With r²SCAN, quasi-harmonic to first order, at constant pressure, with the electrons' part, if any, we obtain for orthorhombic Y3Ge5 a C_p(300 K) from r2SCAN of 197.6 J/(mol K).
Calculations on the Ni-In compound Ni3In (Pm-3m, No. 221) with PBEsol+DMFT yield an electronic specific-heat coefficient γ of 26.444 mJ/(mol K²). In experiments on Ni3In (P63/mmc), the Sommerfeld coefficient is 51.6 mJ/(mol K²) (with the phonons' share taken from Ni₃Sn, at a low temperature, from the heat capacity, on a sintered polycrystal).
Calculations on the Ba-Sr-Ga-Al compound BaSr2Ga2Al3 (P63/mmc, No. 194) with DFT (r2SCAN) yield an E_above_hull of 0.0 meV per atom, an energy of cohesion of 3.21 eV atom⁻¹, a total density of states (TDOS) at E_F of 0.35 per eV per atom, a band value of the electronic specific heat coefficient of 6.48 mJ/(mol K²) and a mass density of 4.23 g/cm³.
Calculations on amorphous 44.2Y2O3–22.5Lu2O3–33.3HfO2 (mol%) with r²SCAN+rVV10 (remark: a learned potential made the glass) yield a vibrational entropy at 300 K of 2.67 k_B per atom and a vibrational zero-point energy of 59.6 meV per atom.
With DFT (r2SCAN), we obtain for the Ca-Mg-Cu compound CaMg2Cu9 (P63/mmc, No. 194) an E_above_hull of 0.0 meV per atom, an energy of cohesion of 3.50 eV atom⁻¹, a total density of states (TDOS) at E_F of 0.32 per eV per atom, a band value of the electronic specific heat coefficient of 9.0 mJ/(mol K²) and a mass density of 6.38 g/cm³.
With DFT (r2SCAN), we obtain for the La-Y-Pt compound LaYPt10 (Pmmm, No. 47) an E_above_hull of 1 meV per atom, an energy of cohesion of 6.19 eV atom⁻¹, a total density of states (TDOS) at E_F of 0.64 per eV per atom, a band value of the electronic specific heat coefficient of 18.0 mJ/(mol K²), a mass density of 16.42 g/cm³ and a formation enthalpy with spin-orbit coupling of -0.759 eV atom⁻¹.
Calculations on Ce4N2Te2S (C2/m, No. 12) with DFT (r2SCAN) yield an E_above_hull of 0.0 meV per atom, an energy of cohesion of 5.64 eV atom⁻¹, a total density of states (TDOS) at E_F of 0.76 per eV per atom, a band value of the electronic specific heat coefficient of 16.20 mJ/(mol K²), a mass density of 6.37 g/cm³ and a formation enthalpy with spin-orbit coupling of -1.968 eV atom⁻¹.
Calculations on the Ba-Pd-Pt compound Ba2PdPt (P21/m, No. 11) with DFT (r2SCAN) yield an E_above_hull of 19 meV per atom, an energy of cohesion of 4.19 eV atom⁻¹, a total density of states (TDOS) at E_F of 0.13 per eV per atom, a band value of the electronic specific heat coefficient of 1.24 mJ/(mol K²), a mass density of 7.96 g/cm³ and a formation enthalpy with spin-orbit coupling of -0.689 eV atom⁻¹.
Calculations on Ta8Nb3 (C2/m) with DFT (r2SCAN) yield an E_above_hull of 7 meV per atom, an energy of cohesion of 7.54 eV atom⁻¹, a total density of states (TDOS) at E_F of 1.25 per eV per atom, a band value of the electronic specific heat coefficient of 32.3 mJ/(mol K²), a mass density of 14.45 g/cm³ and a formation enthalpy with spin-orbit coupling of -0.003 eV atom⁻¹.
With a learned potential, quasi-harmonic to first order, at constant pressure, without any electrons' part, on a structure that the potential relaxed and DFT didn't, we obtain for β-Sr2SiO4 (P21/c) a heat capacity at constant pressure at 300 K by a learned potential of 131.6 J/(mol K). As measured, it has a heat capacity of 134.3 J/(mol K) (298.15 K, evaluated compilation).
Calculations on the La-Ni-Cu compound La5Ni2Cu5 (C2/m, No. 12) with DFT (r2SCAN) yield an E_above_hull of 46 meV per atom, an energy of cohesion of 4.20 eV atom⁻¹, a total density of states (TDOS) at E_F of 0.76 per eV per atom, a band value of the electronic specific heat coefficient of 21.5 mJ/(mol K²) and a mass density of 7.00 g/cm³.
Calculations on the silver hafnium oxide Ag2HfO3 (P63, No. 173) with PET-MAD, harmonic, at constant volume, on a structure that the potential relaxed and DFT didn't yield a constant-volume heat capacity C_V at 298 K (MLIP, harmonic approximation) of 123.6 J/(mol K).
With r²SCAN+rVV10, harmonic, at constant volume, we obtain for Ca5ZnO6 (C2/m) a molar heat capacity at constant volume at 298 K (harmonic, r²SCAN) of 251 J/(mol K).
Calculations on the Y-Sc-Pd-Ga compound YSc2Pd4Ga (R-3m, No. 166) with DFT (r2SCAN) yield an E_above_hull of 78 meV per atom, an energy of cohesion of 4.78 eV atom⁻¹, a total density of states (TDOS) at E_F of 0.55 per eV per atom, a band value of the electronic specific heat coefficient of 10.40 mJ/(mol K²) and a mass density of 7.73 g/cm³.
Calculations on BaMgPt2Al (I-4m2) with DFT (r2SCAN) yield an E_above_hull of 23 meV per atom, an energy of cohesion of 4.64 eV atom⁻¹, a total density of states (TDOS) at E_F of 0.43 per eV per atom, a band value of the electronic specific heat coefficient of 5.10 mJ/(mol K²), a mass density of 8.84 g/cm³ and a formation enthalpy with spin-orbit coupling of -0.869 eV atom⁻¹.
Calculations on the Ba-Au-Al compound BaAu4Al4 (P42/nmc, No. 137) with DFT (r2SCAN) yield an E_above_hull of 58 meV per atom, an energy of cohesion of 3.92 eV atom⁻¹, a total density of states (TDOS) at E_F of 0.39 per eV per atom, a band value of the electronic specific heat coefficient of 8.37 mJ/(mol K²), a mass density of 9.33 g/cm³ and a formation enthalpy with spin-orbit coupling of -0.606 eV atom⁻¹.
Calculations on the Ba-Ag-Ga compound Ba2AgGa (P4/mmm, No. 123) with DFT (r2SCAN) yield an E_above_hull of 77 meV per atom, an energy of cohesion of 2.75 eV atom⁻¹, a total density of states (TDOS) at E_F of 0.53 per eV per atom, a band value of the electronic specific heat coefficient of 5.04 mJ/(mol K²) and a mass density of 5.53 g/cm³.
Calculations on the barium copper tin oxide Ba4Cu3SnO9 (Pm-3n, No. 223) with DFT (r2SCAN) yield an isochoric heat capacity C_V at T = 50 K of 75 J/(mol K), an isochoric heat capacity C_V at T = 100 K of 190 J/(mol K), an isochoric heat capacity C_V at T = 200 K of 314 J/(mol K), an isochoric heat capacity C_V at T = 298 K of 364 J/(mol K), an isochoric heat capacity C_V at T = 600 K of 406 J/(mol K) and an isochoric heat capacity C_V at T = 1000 K of 418 J/(mol K).
With r²SCAN+rVV10, we obtain for a-Si20In12Te68 (remark: a learned potential made the glass) a vibrational entropy at 300 K of 5.34 k_B per atom and a vibrational zero-point energy of 25.7 meV per atom.
With PET-MAD, harmonic, at constant volume, on a structure that the potential relaxed and DFT didn't, we obtain for Ge2WSe7 (P2, No. 3) a constant-volume heat capacity C_V at 298 K (MLIP, harmonic approximation) of 234 J/(mol K).
With DFT (r2SCAN), we obtain for Zr3NiRhAuZn3 (P-6, No. 174) an E_above_hull of 8 meV per atom, an energy of cohesion of 4.45 eV atom⁻¹, a total density of states (TDOS) at E_F of 0.54 per eV per atom, a band value of the electronic specific heat coefficient of 11.52 mJ/(mol K²), a mass density of 9.11 g/cm³ and a formation enthalpy with spin-orbit coupling of -0.574 eV atom⁻¹.
Calculations on the Y-Pt-Au compound YPt2Au3 (Imm2, No. 44) with DFT (r2SCAN) yield an E_above_hull of 7 meV per atom, an energy of cohesion of 4.94 eV atom⁻¹, a total density of states (TDOS) at E_F of 0.26 per eV per atom, a band value of the electronic specific heat coefficient of 3.72 mJ/(mol K²), a mass density of 15.95 g/cm³ and a formation enthalpy with spin-orbit coupling of -0.638 eV atom⁻¹.
Calculations on BS2 (boron disulfide) (P21/c, No. 14) with r²SCAN+rVV10 yield an isochoric heat capacity C_V at T = 50 K of 14.7 J/(mol K), an isochoric heat capacity C_V at T = 100 K of 26.7 J/(mol K), an isochoric heat capacity C_V at T = 200 K of 43.2 J/(mol K), an isochoric heat capacity C_V at T = 298 K of 53.4 J/(mol K), an isochoric heat capacity C_V at T = 600 K of 66.9 J/(mol K) and an isochoric heat capacity C_V at T = 1000 K of 71.7 J/(mol K).
Calculations on CdInSbTe (R3m, No. 160) with r²SCAN+rVV10 yield an isochoric heat capacity C_V at T = 50 K of 50.0 J/(mol K), an isochoric heat capacity C_V at T = 100 K of 79.2 J/(mol K), an isochoric heat capacity C_V at T = 200 K of 93.6 J/(mol K), an isochoric heat capacity C_V at T = 298 K of 96.8 J/(mol K), an isochoric heat capacity C_V at T = 600 K of 99.2 J/(mol K) and an isochoric heat capacity C_V at T = 1000 K of 99.6 J/(mol K).